{"formula": "C2CuSTi4", "sg": "P-6m2", "xc": "r2SCAN", "site moments (Cu) [μB]": 0.08}
{"formula": "Cl6TaTe2", "sg": "P-1", "xc": "r²SCAN+rVV10", "electron density of states mass [m_e]": 2.3, "effective density of conduction states at 300 K [per cm³]": 8.5e+19, "distance to the next conduction band [eV]": 0.95, "hole mass [m_e]": 1.3, "hole density of states mass [m_e]": 3.5, "effective density of valence states at 300 K [per cm³]": 1.6e+20}
{"formula": "ordered WGe0.5Si1.5", "sg": "P21/m", "xc": "HSE03+SOC", "calculated band gap [eV]": 0.00}
{"formula": "BaRu3Ge6", "sg": "Cmcm", "xc": "r2SCAN", "states at the Fermi level per eV per atom of its element (Ba 5d)": 0.20, "states at the Fermi level per eV per atom of its element (Ru 4d)": 0.67, "states at the Fermi level per eV per atom of its element (Ge 4s)": 0.015, "states at the Fermi level per eV per atom of its element (Ge 4p)": 0.17}
{"formula": "Pt9Rh2Ru", "sg": "P4/mmm", "xc": "r²SCAN with spin–orbit coupling", "orbital moments (spins along a, Ru) [μB]": 0.086, "orbital moments (spins along a, Rh) [μB]": 0.011, "orbital moments (spins along c, Ru) [μB]": 0.092, "orbital moments (spins along c, Rh) [μB]": 0.010}
{"formula": "As2CoHf", "sg": "P4/nmm", "xc": "r2SCAN", "unscreened plasma energy of free electrons [eV]": 4.98, "least unscreened plasma energy over polarisations [eV]": 3.53, "lowest plasmon [eV]": 20.31, "plasmonic quality −ε1/ε2 at 633 nm": 0.18, "sunlight absorbed by an opaque piece [%]": 38, "daylight through a 10 nm film [%]": 22}
{"formula": "NdO6SbTi", "sg": "P312", "xc": "r²SCANh", "electronic permittivity": 4.03, "lowest optical vibration at Γ [cm⁻¹]": 114, "highest vibration at Γ, with the longitudinal shift [cm⁻¹]": 739}
{"formula": "CuGaHg2Te4", "sg": "I-4", "xc": "LDA", "remark": "doubtful: it includes the strain energy of another functional's geometry", "formation energy [eV/atom]": -0.19}
{"formula": "MgCd4Se2Te3", "sg": "R3m", "case": "at 4 GPa", "xc": "B3PW91", "calculated smallest direct gap [eV]": 1.707}
{"formula": "C8H6CdClN3O3S", "sg": "P21", "case": "CB electrons", "xc": "r²SCAN with spin–orbit coupling", "remark": "The electrons are so heavy that they may hop rather than move in bands, which the calculation assumes", "highest power factor over relaxation time (300 K) [×10¹⁰ W/(m K² s)]": 4.2, "highest power factor over relaxation time (600 K) [×10¹⁰ W/(m K² s)]": 4.3, "highest power factor over relaxation time (900 K) [×10¹⁰ W/(m K² s)]": 3.6}
{"formula": "BaO15V10", "sg": "Cmce", "xc": "r²SCAN+U", "volume [Å³/atom]": 10.8, "measured": "volume = 10.47 Å³/atom (diffraction)"}
{"formula": "As3Ga5N2", "sg": "R3m", "case": "at p = 12 GPa", "xc": "r2SCAN", "remark": "without LO-TO splitting", "highest zone-center phonon frequency [cm-1]": 673}
{"formula": "ZrAuGaAl", "sg": "Pmmm", "xc": "r2SCAN", "permittivity at 633 nm (ε1)": 3.6, "permittivity at 633 nm (ε2)": 20}
{"formula": "AsBaCo2P", "sg": "I4mm", "xc": "r2SCAN", "interband ε2 (0.5 eV)": 22, "interband ε2 (0.75 eV)": 20, "interband ε2 (1 eV)": 15, "interband ε2 (1.25 eV)": 15, "interband ε2 (1.5 eV)": 13, "interband ε2 (2 eV)": 11}
{"formula": "BaO6Sc2Sr2", "sg": "I4/mmm", "case": "CB electrons", "xc": "HSE06 with spin–orbit coupling", "Seebeck coefficient at 600 K (doping 1e+18 per cm³) [μV/K]": -600, "Seebeck coefficient at 600 K (doping 1e+19 per cm³) [μV/K]": -402, "Seebeck coefficient at 600 K (doping 1e+20 per cm³) [μV/K]": -204, "Seebeck coefficient at 600 K (doping 1e+21 per cm³) [μV/K]": -40}
{"formula": "GdPSSe3", "sg": "P-1", "xc": "r²SCAN+rVV10 shifted to the HSE06 gap", "calculated onset above band gap [eV]": 0.55, "onset of direct absorption at 10 per μm [eV]": 3.28, "direct absorption at 589 nm [per μm]": 0.00, "efficiency of an ideal solar cell 0.5 μm thick by direct absorption [%]": 10.7}
{"formula": "BCo3Hf", "sg": "Pm-3m", "xc": "r2SCAN", "calculated band gap with spin-orbit coupling [eV]": 0.00}
{"formula": "Al3AuY2Zn4", "sg": "P-4m2", "xc": "r2SCAN", "colour CIELAB (L*)": 77, "colour CIELAB (a*)": -1, "colour CIELAB (b*)": 2, "colour CIELAB (C*)": 2}
{"formula": "F-43m ZnTe(110) on P-4m2 AlInAs2(100) [zincblende (110)]", "xc": "r²SCAN+rVV10", "remark": "not checked against measurements", "valence offset (film less substrate) [eV]": 0.07, "conduction offset (film less substrate) [eV]": 0.52}
{"formula": "LiAlSi2O6", "sg": "C2/c", "case": "Ti on Al's site", "xc": "r²SCAN with HSE06 band edges", "emission width at 300 K (hole capture at charge 0) [eV]": 0.82}
{"formula": "Cu4PaSi3", "sg": "P4/mmm", "xc": "r2SCAN", "mean Bader basin volume (Pa) [Å³]": 20.2, "mean Bader basin volume (Cu) [Å³]": 13.2, "mean Bader basin volume (Si) [Å³]": 15.2}
{"formula": "wurtzite aluminium nitride", "case": "titanium at the aluminum position complexed with zirconium at the aluminum position", "xc": "r2SCAN", "lowest energy found relative to the nearest pair (charge +2, 4.37 Å apart) [eV]": -0.14}
{"formula": "Cu3Sc3Zr2", "sg": "Immm", "xc": "r2SCAN", "formation energy [eV/atom]": -0.15}
{"formula": "Ag6CoF12", "sg": "P-1", "xc": "r²SCAN+U", "shear modulus [GPa]": 14.2, "Young's modulus [GPa]": 39.8, "Poisson ratio": 0.40, "density [g/cm³]": 5.70, "hydrostatic bulk modulus [GPa]": 64.7, "universal anisotropy index": 0.36}